Calculated properties

compound  symmetry  system  lab value  functional  remark  result
ScYSe  P4/nmm  ε_biax = +0.8% in the (001) plane  -  r²SCAN  -  lattice parameter a 4.074 Å; lattice constant c 8.010 Å; crystallographic density D_x 5.316 g/cc; mean nearest-neighbor separation 2.925 Å; minimum first-shell coordination distance d_min of Sc 2.881 Å; maximum first-shell bond length around scandium 2.893 Å
AuAg4CuSn4  Pm  at 2 GPa  -  GGA-PBEsol  -  lattice parameter a 5.861 Å; unit cell dimension b 4.592 Å; lattice constant c 7.549 Å; crystallographic density D_x 9.597 g/cc; mean nearest-neighbor separation 2.744 Å; minimum first-shell coordination distance d_min of Sn 2.659 Å
Co3Si  P6_3/mmc  Sb(Si) defect, substitution level 1/6  -  r²SCAN  -  lattice parameter a 4.945 Å; lattice constant c 3.959 Å; mean dopant–neighbour distance over the 12 closest atoms 2.522 Å; relative variation of the volume per atom 3.470 %
C4H12Ag2N4O8Pt  P2_1/c  -  -  HSE06+D3  -  lattice parameter a 3.692 Å; unit cell dimension b 9.007 Å; lattice constant c 20.23 Å; crystallographic density D_x 3.304 g/cc; mean nearest-neighbor separation 1.208 Å; lattice angle β of the conventional cell 101.9 °
PdPt3  I4/mmm  -  -  r²SCAN  -  lattice parameter a 3.938 Å; lattice constant c 7.819 Å; crystallographic density D_x 18.94 g/cc; mean nearest-neighbor separation 2.775 Å; minimum first-shell coordination distance d_min of Pd 2.775 Å; maximum first-shell bond length around palladium 2.785 Å
NiZnC4N4  P42/mcm  -  a = 5.263, c = 12.987 Å (single crystal, 300 K, single-crystal X-ray diffraction)  HSE  -  lattice parameter a 5.322 Å; lattice constant c 12.94 Å; crystallographic density D_x 2.068 g/cc; mean nearest-neighbor separation 1.307 Å; minimum first-shell coordination distance d_min of Ni 1.846 Å; maximum first-shell bond length around nickel 1.846 Å
PuPt2Si2  P4/nmm  +1.5% biaxial strain in the (001) plane  -  GGA-PBEsol  not the ground state  lattice parameter a 4.242 Å; lattice constant c 9.614 Å; crystallographic density D_x 13.26 g/cc; mean nearest-neighbor separation 2.559 Å; minimum first-shell coordination distance d_min of Pu 3.158 Å; maximum first-shell bond length around plutonium 3.253 Å
Co2Ru2NbTi  Imm2  -  -  r²SCAN  -  lattice parameter a 4.773 Å; unit cell dimension b 4.979 Å; lattice constant c 6.922 Å; crystallographic density D_x 9.302 g/cc; mean nearest-neighbor separation 2.535 Å
GaZnHfMg  Pmmm  ε_biax = +1.5% in the (010) plane  -  r²SCAN  -  lattice parameter a 3.949 Å; unit cell dimension b 4.103 Å; lattice constant c 4.360 Å; crystallographic density D_x 7.942 g/cc; mean nearest-neighbor separation 2.847 Å; minimum first-shell coordination distance d_min of Zn 2.847 Å
Lu7CsS11  Cmce  -  a = 15.228, b = 13.357, c = 18.777 Å (293 K, diffraction, on the paper's own axes)  HSE06+D3  -  lattice parameter a 15.064 Å; unit cell dimension b 13.238 Å; lattice constant c 18.580 Å
stannite SnHgCu2Te4  -  ε_biax = +2.25% in the (001) plane  unstrained SnHgCu2Te4 (tetragonal, I-42m): a = 6.162 Å, density 6.81 g/cm³ (calculated from X-ray cell)  r²SCAN  -  lattice parameter a 6.399 Å; lattice constant c 12.02 Å; crystallographic density D_x 6.454 g/cc; mean nearest-neighbor separation 2.662 Å; minimum first-shell coordination distance d_min of Sn 2.819 Å; maximum first-shell bond length around tin 2.819 Å
Co2W  Fd-3m  -  -  r²SCAN  -  lattice parameter a 6.654 Å; crystallographic density D_x 13.60 g/cc; mean nearest-neighbor separation 2.488 Å; average bond length from W to its 16 closest atoms 2.789 Å
VInMgO4  Imma  Cd(In) defect, substitution level 1/4  -  r²SCAN  -  lattice parameter a 6.016 Å; unit cell dimension b 6.213 Å; lattice constant c 8.812 Å; mean dopant–neighbour distance over the 6 closest atoms 2.273 Å; relative variation of the volume per atom -0.208 %
Al2MgGeN4  I-42m  -  -  r²SCAN  -  lattice parameter a 4.501 Å; lattice constant c 8.716 Å; crystallographic density D_x 3.891 g/cc; mean nearest-neighbor separation 1.900 Å
Sn3Sc5  P6_3/mcm  -  a = 8.35, c = 6.055 Å (diffraction)  HSE  -  lattice parameter a 8.405 Å; lattice constant c 6.094 Å
Re2P  Pnma  -  a = 5.54, b = 2.939, c = 10.04 Å (diffraction, on the paper's own axes)  r²SCAN+D3  -  lattice parameter a 5.515 Å; unit cell dimension b 2.932 Å; lattice constant c 10.010 Å